{"compound": "Ba2ZnTe2F2", "space_group": "P-4m2", "method": "PBE0", "theoretical smallest direct gap [eV]": 3.077}
{"compound": "NaLiBe2Sb2", "space_group": "P-3m1", "system": "+1.2% uniaxial strain along [11-20]", "method": "DD-RSH-CAM", "theoretical smallest direct gap [eV]": 2.018}
{"compound": "BaSbO3", "space_group": "C2/m", "system": "on the lattice of BaBiO3", "experiment": "unstrained BaSbO3 (breathing-distorted cubic perovskite, Fm-3m): smallest direct gap = 2.54 eV (powder, 300 K, diffuse reflectance spectroscopy)", "method": "HSE06", "theoretical smallest direct gap [eV]": 2.683}
{"compound": "LaC3O6H3", "space_group": "R3m", "method": "HSE06", "theoretical smallest direct gap [eV]": 6.162}